First-principles data

| Formula | Symmetry | lab value | Method | Result |
|---|---|---|---|---|
| HfAu3 | Pmmn | - | r2SCAN meta-GGA | highest mode slope 2.1 cm-1/GPa; highest mode Gruneisen parameter 2.30; least Gruneisen parameter of modes from 50 cm-1 1.7; bulk modulus 167 GPa |
| CaCuO2 | P4/mmm | bulk modulus 96 GPa | r2SCAN meta-GGA | highest mode slope 6.7 cm-1/GPa; highest mode Gruneisen parameter 1.42; least Gruneisen parameter of modes from 50 cm-1 1.42; bulk modulus 127 GPa |
| Ba4Sc3O10 | I4/mmm | - | r2SCAN meta-GGA | highest mode slope 8.0 cm-1/GPa; highest mode Gruneisen parameter 1.72; least Gruneisen parameter of modes from 50 cm-1 0.11; bulk modulus 111 GPa |
| Ba2CaSi4B2O14 | I-42m | - | r2SCAN meta-GGA | highest mode slope 5.3 cm-1/GPa; highest mode Gruneisen parameter 0.44; least Gruneisen parameter of modes from 50 cm-1 -2.6; bulk modulus 93 GPa |
| ScTi2N2 | Immm | - | r2SCAN meta-GGA | highest mode slope 4.3 cm-1/GPa; highest mode Gruneisen parameter 1.36; least Gruneisen parameter of modes from 50 cm-1 0.43; bulk modulus 178 GPa |
| åkermanite (Ca2MgSi2O7) | - | bulk modulus 93.5 GPa (powder, synchrotron X-ray diffraction) | r2SCAN meta-GGA | highest mode slope 7.4 cm-1/GPa; highest mode Gruneisen parameter 0.70; least Gruneisen parameter of modes from 50 cm-1 0.11; bulk modulus 97 GPa |
| Cu2ZnSiTe2S2 | Fmm2 | - | r2SCAN meta-GGA | highest mode slope 6.6 cm-1/GPa; highest mode Gruneisen parameter 1.05; least Gruneisen parameter of modes from 50 cm-1 -1.1; bulk modulus 67 GPa |
| Ca2GeSiN4 | I-4 | - | r2SCAN meta-GGA | highest mode slope 5.2 cm-1/GPa; highest mode Gruneisen parameter 0.75; least Gruneisen parameter of modes from 50 cm-1 -0.18; bulk modulus 124 GPa |
| Ba2In | Pnma | - | r2SCAN meta-GGA | highest mode slope 6.8 cm-1/GPa; highest mode Gruneisen parameter 0.90; least Gruneisen parameter of modes from 50 cm-1 -0.4; bulk modulus 13 GPa |
| V3AlC | Cmcm | - | r2SCAN meta-GGA | highest mode slope 2.8 cm-1/GPa; highest mode Gruneisen parameter 0.68; bulk modulus 172 GPa |
| Mo5Ge3 | I4/mcm | - | r2SCAN meta-GGA | highest mode slope 2.8 cm-1/GPa; highest mode Gruneisen parameter 2.01; least Gruneisen parameter of modes from 50 cm-1 1.3; bulk modulus 230 GPa |
| fluorite-type AuGa2 | - | - | r2SCAN meta-GGA | highest mode slope 4.0 cm-1/GPa; highest mode Gruneisen parameter 2.40; least Gruneisen parameter of modes from 50 cm-1 2.0; bulk modulus 89 GPa |
| 1T-TaS2 | P-3m1 | - | r²SCAN+rVV10 | highest mode slope 5.0 cm-1/GPa; highest mode Gruneisen parameter 0.49; least Gruneisen parameter of modes from 50 cm-1 0.27; bulk modulus 38 GPa |
| CdZnSe2 | I-42d | - | r²SCAN+rVV10 | highest mode slope 7.2 cm-1/GPa; highest mode Gruneisen parameter 1.99; least Gruneisen parameter of modes from 50 cm-1 -0.7; bulk modulus 61 GPa |
| Ti4TaN4 | I4/m | - | r2SCAN meta-GGA | highest mode slope 3.8 cm-1/GPa; highest mode Gruneisen parameter 1.62; least Gruneisen parameter of modes from 50 cm-1 0.52; bulk modulus 268 GPa |
| W2C | P-31m | - | r2SCAN meta-GGA | highest mode slope 3.4 cm-1/GPa; highest mode Gruneisen parameter 1.65; least Gruneisen parameter of modes from 50 cm-1 1.1; bulk modulus 353 GPa |
| CaBe2N2 | I4/mcm | - | r2SCAN meta-GGA | highest mode slope 8.3 cm-1/GPa; highest mode Gruneisen parameter 0.74; least Gruneisen parameter of modes from 50 cm-1 -0.34; bulk modulus 99 GPa |
| GdRh3C | Pm-3m | - | r2SCAN meta-GGA | highest mode slope 8.0 cm-1/GPa; highest mode Gruneisen parameter 5.49; least Gruneisen parameter of modes from 50 cm-1 0.8; bulk modulus 209 GPa |
| ordered Sr0.75Ca0.25O | Cmmm | - | r2SCAN meta-GGA | highest mode slope 5.4 cm-1/GPa; highest mode Gruneisen parameter 1.15; least Gruneisen parameter of modes from 50 cm-1 0.6; bulk modulus 98 GPa |
| LiNbO3-type ZnTiO3 | R3c | - | r2SCAN meta-GGA | highest mode slope 3.6 cm-1/GPa; highest mode Gruneisen parameter 0.90; least Gruneisen parameter of modes from 50 cm-1 -0.26; bulk modulus 192 GPa |
| lenaite (AgFeS2) | - | - | r2SCAN meta-GGA | highest mode slope 7.9 cm-1/GPa; highest mode Gruneisen parameter 1.42; least Gruneisen parameter of modes from 50 cm-1 -0.4; bulk modulus 66 GPa |
| SrZn2As2 | P-3m1 | - | r2SCAN meta-GGA | highest mode slope 5.7 cm-1/GPa; highest mode Gruneisen parameter 1.82; least Gruneisen parameter of modes from 50 cm-1 0.9; bulk modulus 62 GPa |
| CsFeI3 | C2/c | - | r²SCAN+U+rVV10 | highest mode slope 7.0 cm-1/GPa; highest mode Gruneisen parameter 0.62; least Gruneisen parameter of modes from 50 cm-1 0.5; bulk modulus 16 GPa |
| MnCo3Al2 | P4/mmm | - | r2SCAN meta-GGA | highest mode slope 3.6 cm-1/GPa; highest mode Gruneisen parameter 1.69; least Gruneisen parameter of modes from 50 cm-1 1.35; bulk modulus 182 GPa |
| Sc6TeO12 | R-3 | - | r2SCAN meta-GGA | highest mode slope 5.3 cm-1/GPa; highest mode Gruneisen parameter 1.26; least Gruneisen parameter of modes from 50 cm-1 0.8; bulk modulus 178 GPa |
| Co8Al | I4/mmm | - | r2SCAN meta-GGA | highest mode slope 2.8 cm-1/GPa; highest mode Gruneisen parameter 1.64; least Gruneisen parameter of modes from 50 cm-1 1.28; bulk modulus 196 GPa |
| 2H-CuAlO2 | P63/mmc | CuAlO2 (R-3m): bulk modulus 200 GPa (high-pressure X-ray diffraction) | r2SCAN meta-GGA | highest mode slope 4.7 cm-1/GPa; highest mode Gruneisen parameter 0.98; least Gruneisen parameter of modes from 50 cm-1 -1.6; bulk modulus 181 GPa |
| beta-NaFeO2-type MgSiN2 | - | bulk modulus 184 GPa (powder) | r2SCAN meta-GGA | highest mode slope 4.7 cm-1/GPa; highest mode Gruneisen parameter 0.91; least Gruneisen parameter of modes from 50 cm-1 0.0; bulk modulus 186 GPa |